First-principles data

When RaSrAt$_{4}$ (No. 6) is calculated with the RPA on the volume (on PBEsol's orbitals), the RPA equilibrium volume is 49.37 Å^3/atom.

Experiment gives Li3InO3 (P-3c1) a volume of 9.91 Å³/atom (diffraction). When Li$_{3}$InO$_{3}$ (lithium indium oxide) (No. 163) is calculated with the RPA on the volume (on PBEsol's orbitals), the RPA equilibrium volume is 10.07 Å^3/atom.